crystal, symmetry, case, experiment, functional, remark, result
Co5(HPO4)2(PO4)2·4H2O, C2/c, -, -, r2SCAN+U, -, energy above the convex hull 0.0 meV atom⁻¹; density 3.49 g/cm3
Heusler Co2VGa, -, r2SCAN-optimized structure, "formation enthalpy = -113 kJ/mol (at 298 K, by direct synthesis calorimetry)", RPA, from ferromagnetic hcp Co, ΔEf -0.27 eV atom⁻¹
olivine-type sodium tetrachlorozincate, -, -, -, r²SCAN, -, vibrational Helmholtz free energy at 50 K 28 meV atom⁻¹; vibrational Helmholtz free energy at 100 K 23 meV atom⁻¹; vibrational Helmholtz free energy at 200 K 0.0 meV atom⁻¹; vibrational Helmholtz free energy at 298 K -33 meV atom⁻¹; vibrational Helmholtz free energy at 600 K -178 meV atom⁻¹; vibrational Helmholtz free energy at 1000 K -430 meV atom⁻¹
Ba3Al2UO8, P-3m1, -, -, r2SCAN+U, -, conduction-band effective mass 38.00 m_0
TiIrSn, F-43m, -, -, r²SCAN, -, total magnetic moment per atom 0.32 μB per atom
WRu2Cu, P4/mmm, -, -, r²SCAN, -, ab-plane ρ × λ 4.796 10⁻¹⁶ Ω m²; out-of-plane (c-axis) ρλ product 8.456 10⁻¹⁶ Ω m²
Ba2CaBi2, Ibam, -, -, HSE, -, computed bandgap 1.09 eV
Y3ZrN4, Cmmm, -, -, r²SCAN, -, volume per atom 13.8 Å³/atom